Computed values

| formula | space group | case | measured | method | atomic volume [Å³ per atom] |
|---|---|---|---|---|---|
| CaSn₂Sb₂ | P3̄m1 | - | - | PET-OMAD-S (machine-learned potential) | 30.6 |
| Ba₂CeLuO₆ | Pm | - | - | r2SCAN meta-GGA | 17.0 |
| cubic antiperovskite Ca₃NSb | - | ε_[001] = -0.8%, uniaxial | unstrained Ca3NSb (Pm-3m): volume 22.87 Å³/atom (diffraction) | RPBE | 23.8 |
| double perovskite Cs2NaFeCl6 | Fm-3m | - | volume 27.64 Å³/atom (300 K, diffraction) | r2SCAN+rVV10 | 27.0 |
| CaHfO3 | Ima2 | - | - | HSE06 hybrid DFT | 13.0 |
| ZrTaC₂ | P4/mmm | - | - | DFT (PBE) | 12.0 |
| Ca3BC2 | P4/mmm | - | - | r2SCAN meta-GGA | 18.3 |
| rock salt LiI | - | - | volume 27.00 Å³/atom (diffraction) | DFT-LDA | 24.4 |
| ErCuSn | P6₃mc | - | - | DFT (PBE) | 21.3 |
| Ca₂PtTe | Fm3̄m | - | - | r2SCAN meta-GGA | 25.0 |
| 3R-CuAlO₂ | - | P = 2 GPa | CuAlO2 (R-3m) at ambient pressure: volume 10.04 Å³/atom (diffraction) | DFT-LDA | 9.5 |
| Ba₂AlH₇ | C2/c | - | volume 14.09 Å³/atom (diffraction) | r2SCAN meta-GGA | 14.1 |
| RbYZnS3 | Cmcm | - | - | r2SCAN+rVV10 | 25.2 |
| Si | P3121 | - | Si (Fd-3m): volume 20.02 Å³/atom (300 K, diffraction) | r2SCAN meta-GGA | 20.6 |
| 2H-CuGaO₂ | P6₃/mmc | - | CuGaO2 (R-3m): volume 11.32 Å³/atom (diffraction) | DFT (PBEsol) | 10.9 |
| pyrite-type PtBi2 | Pa-3 | - | volume 25.08 Å³/atom (diffraction) | r2SCAN+rVV10 | 25.4 |
| Na₃Cu₃As₂ | R3̄m | - | - | r2SCAN+rVV10 | 19.0 |
| TaNbRu₂ | P4/mmm | - | - | DFT (PBE) | 16.1 |
| CsBH₄S₄ | P4/n | - | - | r2SCAN meta-GGA | 19.3 |
| Sr₄Fe₂O₇ | C2/m | - | - | r2SCAN+U | 14.3 |
| Mg₆Al₂Si | P6̄2m | - | - | r2SCAN meta-GGA | 20.0 |
| AlB2-type ScB₂ | P6/mmm | - | volume 10.08 Å³/atom (diffraction) | DFT (PBE) | 10.0 |
| KIn₃ | Fm3̄m | - | - | TPSS | 28.6 |
| LuAuO₂ | R3̄m | - | - | r2SCAN+rVV10 | 15.4 |
| B4 ZnO | - | -0.8% biaxial strain parallel to (0001) | unstrained ZnO (P63mc): volume 11.90 Å³/atom (293 K, diffraction) | rigid-ion Morse (force field) | 11.6 |
| WNb₂CN₂ | P6̄m2 | - | - | DFT (PBE) | 10.9 |
| BaZnSb | P3m1 | - | - | r2SCAN+rVV10 | 30.4 |
| NaSb₃O₄I₂ | P1 | - | - | r2SCAN meta-GGA | 22.9 |
| TaMo₃ | P4/mmm | - | - | DFT (PBEsol) | 15.8 |
| δ-TiN | - | - | volume 9.49 Å³/atom (diffraction) | DFT (PBEsol) | 9.3 |
| Cs₂AgMnCl₅ | Pmn2₁ | - | - | r2SCAN meta-GGA | 32.0 |
| Ba₄Mn₃SiO₁₂ | R3̄m | - | - | r2SCAN meta-GGA | 12.4 |